Calculated properties

PBE+D3(BJ) gives a sheet of LiGaCl4 (space group C2/m) (3 layers) a cleavage energy of 0.21 J/m2.
DFT (PBE) gives a two-dimensional structure of AlPN₂ a calculated widest gap near the Fermi level of 1.594 eV and a calculated gap between filled and empty levels of 1.594 eV.
rev-vdW-DF2 gives potassium gold telluride (KAuTe₂) (space group C2/m) a formation energy of -0.40 eV/atom.
DFT (r2SCAN) predicts that hafnium manganese arsenide (HfMnAs₂) (space group P6₃mc) has a magnetic moment of 0.00 μB/atom.
DFT (PBE) gives BaSnS₂O₈ (space group C2) a magnetic moment of 0.00 μB/atom.
PET-OMAD-S (machine-learned potential) gives hcp Sc (space group P63/mmc) (-3% uniaxial strain along [0001]) a lowest optical phonon at the zone centre (negative if imaginary) of 167.0 cm⁻¹.
hybrid DFT (HSE06) predicts that Ra₂P₂Se₆ (space group R-3m) has a calculated least direct gap of 2.02 eV and a calculated band gap with spin-orbit coupling of 1.71 eV.
PBE+D3(BJ) gives a sheet of HfZr3Se8 (space group P-3m1) (2 layers) a cleavage energy of 0.51 J/m2.
DFT (PBEsol) predicts that wurtzite ZnS (space group P6₃mc) (-2% uniaxial deformation along [0001]) has a lowest optical phonon at the zone centre (negative if imaginary) of 65.38 cm⁻¹, a mean lattice thermal conductivity at 300 K of 40.99 W/(m K), a lattice thermal conductivity across the c axis at 300 K of 41.34 W/(m K), a lattice thermal conductivity along the c axis at 300 K of 40.28 W/(m K) and a mean lattice thermal conductivity at 300 K with a single isotope of each element of 47.08 W/(m K). When ZnS (cubic, F-43m) is measured, the thermal conductivity is 27 W/(m K) (single crystal, undoped). When unstrained ZnS (F-43m) is measured, the thermal conductivity is 27 W/(m K) (m-ZnS grade). When unstrained ZnS (wurtzite, P63mc) is measured, the thermal conductivity is 27 W/(m K) (in the basal plane).
DFT (r2SCAN) predicts that Cu3O4 (space group P21/c) has a largest atomic moment of 0.21 μB and a size of the spin polarisation at Fermi level of 51 %.
DFT (PBEsol) predicts that Zn₂Cd₂Se₂TeS (space group P3m1) ((1+1) SL) has a formation energy of -0.54 eV/atom.
DFT (r2SCAN) gives NdP (space group Fm-3m) a volume of 25.8 Å³/atom. As measured, NdP (Fm-3m) has a volume of 22.93 Å³/atom (diffraction).
DFT (r2SCAN) gives AuIn₂ intermetallic (space group Fm-3m) (-0.5% uniaxial deformation along [001]) a density of states within about 0.2 eV of the Fermi level of 0.329 states/eV per atom, a mean Fermi velocity of 12.14 10⁵ m/s, an energy relative to the unstrained cell of -0.003 meV/atom and a uniaxial stress, positive in tension of -0.113 GPa.
hybrid DFT (HSE06) gives CaGeN2 (space group I-42d) a volume of 13.2 Å³/atom.
DFT (r2SCAN) predicts that Si2As6O7 (space group R-3) has a calculated band gap of 2.61 eV.
DFT (PBE) gives CaGaGeH (space group P3m1) a volume of 17.9 Å³/atom. When it is measured, the volume is 17.90 Å³/atom (diffraction).